Q: What does DFT (r2SCAN) give for a (100) slab of Rh (rhodium) (Fm3̄m) (top layer Rh, then Rh)?
A: The work function φ is 5.10 eV.
In the lab, it shows a work function of 5.11 eV ((100) face).

Q: What does DFT (r2SCAN) give for SrTaNO2 (Ima2)?
A: The average volume per atom is 13.2 Å³/atom.

Q: What does DFT (r2SCAN) give for Ga₃Ge₄La₂Pd (P4̄m2)?
A: The electron occupation of the 4p subshell per germanium atom is 2.7 and the occupied Ge 4p band centre relative to EF is -3.56 eV.

Q: What does DFT (r2SCAN) give for C₃N₂TaZr₄ (R3̄m)?
A: The density is 8.257 g cm⁻³, the average nearest-neighbor distance is 2.295 Å, the cell length a is 3.263 Å, the lattice parameter c is 39.91 Å and the average distance from the Ta site to its 6 nearest neighbors is 2.267 Å.

Task: estimate the DFT (r2SCAN) result for half-Heusler NiSbTi.
Answer: net magnetization 0.00 μB per atom

Q: What does DFT (r2SCAN) give for Sr2RhPd3As4 (P-4m2)?
A: The density is 7.55 g cm⁻³.

Task: estimate the r²SCAN+D3(BJ) result for BaHOAt (C2/m).
Answer: average volume per atom 28.4 Å³/atom

Task: estimate the r²SCAN with HSE06 band edges result for AlGaN₂ (101̄0) with a ScGa₂ overlayer (remark: this method failed its lab check).
Answer: n-type SBH 1.80 eV and p-type SBH 2.39 eV

Q: What does DFT (r2SCAN) give for FeSc₃Y (Pm3̄m)?
A: The Y-site Vzz is 0.00 ×10²¹ V/m², the Sc-site Vzz is -4.68 ×10²¹ V/m², the (Vxx − Vyy)/Vzz at the Sc site is 0.00, the Sc quadrupolar coupling magnitude is 24.9 MHz, the highest Sc NQR frequency is 5.33 MHz and the Fe-site Vzz is 0.00 ×10²¹ V/m².

Task: estimate the DFT (r2SCAN) result for C15 LaPt₂.
Answer: L* (CIELAB colour) 79, a* (CIELAB colour) 5, b* value 2 and C* 6

Task: estimate the OFR2 result for SrAuSn (P63/mmc) (on the lattice of BaAuSn).
Answer: D(E) averaged from about 0.2 eV below to about 0.2 eV above EF 0.811 states/eV per atom

Q: What does DFT (PBEsol) give for the (101) surface of LaPd4Sn2 (I4/mcm) (5.8 Å film)?
A: The work function φ is 4.01 eV.

Q: What does r²SCAN+rVV10 give for a random alloy of W0.881Mo0.119S2 (P63/mmc)?
A: The mean nearest-neighbor W–S bond distance is 2.41 Å and the mean nearest-neighbor Mo–S bond distance is 2.41 Å.

Q: What does DFT (r2SCAN) give for FH₂K₂Na (Cm)?
A: The frequency of the lowest Γ-point optical mode (negative values denote imaginary frequencies) is 59.47 1/cm, the mean electronic dielectric constant ε∞ is 2.423 and the mean long-wavelength refractive index is 1.556.

Task: estimate the r²SCAN+rVV10 result for SbScSe₃ (P2₁/m).
Answer: Sb quadrupolar coupling magnitude 112 MHz and highest Sb NQR frequency 33.7 MHz

Task: estimate the DFT (PBEsol) result for ordered In₀.₂Sc₀.₂Al₀.₆N (R3m) (-2.4% uniaxial deformation along [0001]).
Answer: average volume per atom 12.0 Å³/atom

Task: estimate the DFT (r2SCAN) result for As₂O₈Rb₂Th (P2₁/c).
Answer: Th-site Vzz -23.2 ×10²¹ V/m², (Vxx − Vyy)/Vzz at the Th site 0.99, Th quadrupolar coupling magnitude 1747 MHz and highest Th NQR frequency 463 MHz

Task: estimate the DFT (r2SCAN) result for AlS₅Sr₂Y (Cmc2₁).
Answer: high-frequency edge of the phonon DOS 519 1/cm, ωLO,max at Γ 519 1/cm, mean phonon frequency 203 1/cm, Debye temperature from the mean phonon frequency 390 K, width of the largest phonon bandgap 52 1/cm and zero-point energy 37.8 meV per atom

Q: What does DFT (PBEsol) give for BeCd2STe2 (P63mc)?
A: The frequency of the lowest Γ-point optical mode (negative values denote imaginary frequencies) is 19.20 1/cm, the mean κ_lat (T = 300 K) is 3.038 W/m-K, the lattice contribution to the thermal conductivity normal to the c axis at 300 K is 3.838 W/m-K and the average κL at 300 K (isotopically pure) is 3.119 W/m-K.

Task: estimate the DFT (PBEsol) result for ordered Mg₀.₂Zn₀.₈Se₀.₂S₀.₈ (Cm).
Answer: average volume per atom 20.5 Å³/atom

Q: What does DFT (r2SCAN) give for RuSiTm (Pnma)?
A: The high-frequency edge of the phonon DOS is 365 1/cm, the mean phonon frequency is 188 1/cm, the Debye temperature from the mean phonon frequency is 360 K, the width of the largest phonon bandgap is 67 1/cm, the zero-point energy is 34.9 meV per atom and the heat capacity per unit mass at constant volume and 298 K is 0.231 kJ/(kg K).

Q: What does DFT (r2SCAN) give for Sc3MgAg2 (P4/mmm)?
A: The average Bader volume of Sc is 14.0 Å3, the average Bader volume of Mg is 23.3 Å3 and the average Bader volume of Ag is 30.6 Å3.

Task: estimate the r²SCAN+rVV10 result for Ga₂Ir (Fm3̄m).
Answer: density 10.95 g cm⁻³, decomposition energy (negative if stable) 92 meV per atom, atomisation energy per atom 4.96 eV atom⁻¹ and N(EF) 0.41 per eV per atom

Task: estimate the DFT (r2SCAN) result for AlF₅In₂ (P4/mmm).
Answer: shortest Al–F distance 1.79 Å and shortest In–F distance 2.91 Å

Task: estimate the r²SCAN+rVV10 result for C6H7NS (Pc).
Answer: shear modulus μ 5.8 GPa, tensile modulus 15.4 GPa, Poisson's ratio 0.33, density 1.40 g cm⁻³, bulk modulus (K) 9.5 GPa and universal anisotropic index 4.5

Q: What does DFT (r2SCAN) give for VH₂ (vanadium dihydride) (I4/mmm)?
A: The L* (CIELAB colour) is 77, the a* (CIELAB colour) is -2, the b* value is 6 and the C* is 6.

Task: estimate the DFT (r2SCAN) result for N₃Sc₂Ti (P3̄m1).
Answer: average volume per atom 10.6 Å³/atom

Q: What does DD-RSH-CAM give for N vacancy in β-Ge3N4 (P63/m) (site 6h at 0.33 0.3 0.25) (remark: further charges may be stable)?
A: The (+/-) level relative to the valence band maximum is 3.05 eV, the (+/-) level's depth below the conduction band minimum is 1.38 eV, the (-/2-) level relative to the valence band maximum is 4.25 eV and the (-/2-) level's depth below the conduction band minimum is 0.17 eV.

Q: What does DFT (r2SCAN) give for CsEuF3 (Pm-3m)?
A: The C_abs/V of a small sphere in water (400–700 nm) is 6.5 μm²/μm³ and the C_abs/V of a small sphere in water (700–1350 nm) is 0.57 μm²/μm³.

Task: estimate the DFT (PBEsol) result for InSbTe₄ (C2/m).
Answer: frequency of the lowest Γ-point optical mode (negative values denote imaginary frequencies) 38.48 1/cm

Task: estimate the r²SCAN+rVV10 result for ordered CdSn₀.₅Si₀.₅As₂ (I4̄2m) (600 K).
Answer: frequency at 50% cumulative lattice thermal conductivity for 100 nm grains 44 1/cm and frequency at 90% cumulative lattice thermal conductivity for 100 nm grains 109 1/cm

Q: What does r²SCAN+rVV10 give for CuGaSeTe (Cc)?
A: The ΔE(VB1–VB2) is 0.02 eV.